crystal  symmetry  case  theory  remark  result  experiment
BaS3SrZn  Pnma, no. 62  -  r²SCAN+rVV10  -  Ba 5p electron count per atom (filled states) 6.0; band center ε_5p − E_VBM of occupied Ba states -11.59 eV; Zn 3d electron count per atom (filled states) 10; band center ε_3d − E_VBM of occupied Zn states -6.03 eV; S 3p electron count per atom (filled states) 5.4; band center ε_3p − E_VBM of occupied S states -1.48 eV  -
C14H10N4O6  P21/c, no. 14  -  r²SCAN+rVV10  -  Bader volume averaged over C sites 9.9 Å³; Bader volume averaged over H sites 5.1 Å³; Bader volume averaged over O sites 15.8 Å³; Bader volume averaged over N sites 9.3 Å³  -
AgCl6Li2Ni  P1, no. 1  -  r²SCAN+U  -  E_form -1.25 eV per atom  -
ScTiNi2Pt4  I4/mmm  neutral Ni vacancy, Ni-rich  r2SCAN  -  ΔEf 1.38 eV  -
CaO6Si2V  C2/c, no. 15  -  r²SCAN+U  -  EFG Vzz (Ca) -3.92 ×10²¹ V/m²; EFG asymmetry (Ca) 0.93; Ca quadrupolar coupling constant CQ (absolute value) 3.87 MHz; highest Ca NQR frequency 0.752 MHz; EFG Vzz (V) 0.72 ×10²¹ V/m²; EFG asymmetry (V) 0.54  -
H2O4PRb  I-42d, no. 122  -  HSE06+D3  -  atomic volume 12.6 Å³/atom  H2O4PRb (Fdd2): volume = 13.04 Å³/atom (diffraction)
NbZrGe2As2  P4mm  on the lattice of HfZrGe2As2  PBEsol  -  frequency of the lowest Γ-point optical mode (negative values denote imaginary frequencies) 97.22 cm^-1  -
BaSn2O3  Imma  electrons  r²SCAN+SOC  The undoped crystal's own electrons and holes change the coefficient by 10 μV/K or more up to 10¹⁸ per cm³ at 900 K, and the second set's often at heavier doping and lower temperature too. Those values hang on the gap, and on giving electrons and holes the same relaxation time. r2SCAN usually makes a gap too narrow. HSE06 gives these bands a gap of 1.28 eV  Seebeck coefficient S at T = 900 K and doping concentration 1e+18 cm⁻³ -520 μV K⁻¹; Seebeck coefficient S at T = 900 K and doping concentration 1e+19 cm⁻³ -405 μV K⁻¹; Seebeck coefficient S at T = 900 K and doping concentration 1e+20 cm⁻³ -216 μV K⁻¹; Seebeck coefficient S at T = 900 K and doping concentration 1e+21 cm⁻³ -66 μV K⁻¹  -
LuPd2Ge  Pnma  -  r2SCAN  -  average partial charge on lutetium by Bader partitioning 1.73 e; average partial charge on palladium by Bader partitioning -0.79 e; average partial charge on germanium by Bader partitioning -0.15 e  -
Cd4ZnSe5  R3m  (11-20) surface, ending in Cd4ZnSe5 over Cd4ZnSe5, from the bulk band edges  HSE06  -  surface IP 6.20 eV  -
Np3O12Rb4Sr  Im-3m, no. 229  -  r2SCAN  -  average electron effective mass 3.20 m₀  -
amorphous As29Si22Ge19Se30  -  -  r²SCAN+rVV10  a learned potential made the glass  harmonic cV at 500 K 0.369 kJ/(kg K); harmonic cV at 600 K 0.372 kJ/(kg K)  -